DFT results

Mg2IrPd (P4/mmm) was studied in r2SCAN meta-GGA, where its DOS(EF) equals 0.29 per eV per atom. Ba2AgBi (Fm-3m) was studied in r2SCAN + SOC, where its spin splitting ΔEVB equals 0.00 meV, its coefficient α of the SOC-induced valence-band spin splitting equals 0.00 eV Å, its spin splitting ΔCB equals 0.00 meV and its coefficient α of the linear-in-k spin splitting in the conduction band equals 0.00 eV Å. In the lab, Sc (P63/mmc) shows a quadrupole coupling of 2.02 MHz (for Sc, for ⁴⁵Sc, at 293 K, by nuclear magnetic resonance, on a polycrystal). hcp Sc (P63/mmc) was studied in r2SCAN meta-GGA, where its electric field gradient (EFG) Vzz at scandium nuclei equals 0.06 ×10²¹ V/m², its asymmetry parameter of the electric field gradient at Sc equals 0.00, its magnitude of e²qQ/h at the Sc site equals 0.313 MHz and its highest Sc NQR frequency equals 0.067 MHz. Within r2SCAN+rVV10 shifted to the HSE06 gap, K5Cl4F (I4/mmm) is found to have a static refractive index n(0) of 1.52, an optical permittivity ε_opt of 2.31, a refractive index at 589 nm of 1.53, a birefringence in the long-wavelength limit of 0.000, a 589 nm birefringence of 0.000 and a reciprocal dispersive power of 54. Rh5In3 (Cmmm) was studied in r2SCAN meta-GGA, where its mean net atomic charge of Rh from Bader analysis equals -0.44 e and its mean net atomic charge of In from Bader analysis equals 0.73 e. Within DFT (PBEsol), Mg4CoCu3 (P4/mmm) is found to have a ΔHf of 0.0 eV per atom. Hf2Co3NiSi4 (P-4m2) was studied in PET-OMat-S (machine-learned potential) (remark: without LO-TO splitting), where its ω_max(Γ) equals 508 cm-1. Valence-band holes in half-Heusler ScAuSn was studied in r2SCAN + SOC (remark: The undoped crystal's own electrons and holes change the coefficient by 10 μV/K or more up to 10¹⁹ per cm³ at 300 K, up to 10²⁰ at 600 K and up to 10²⁰ at 900 K, and the second set's often at heavier doping and lower temperature too. Those values, of which some even have their sign reversed, hang on the gap, and on giving electrons and holes the same relaxation time. r2SCAN usually makes a gap too narrow. HSE06 gives these bands a gap of 0.17 eV), where its Seebeck coefficient at 600 K and a carrier concentration of 1e+18 cm⁻³ equals -23 uV/K, its Seebeck coefficient at 600 K and a carrier concentration of 1e+19 cm⁻³ equals 4 uV/K, its Seebeck coefficient at 600 K and a carrier concentration of 1e+20 cm⁻³ equals 138 uV/K and its Seebeck coefficient at 600 K and a carrier concentration of 1e+21 cm⁻³ equals 61 uV/K.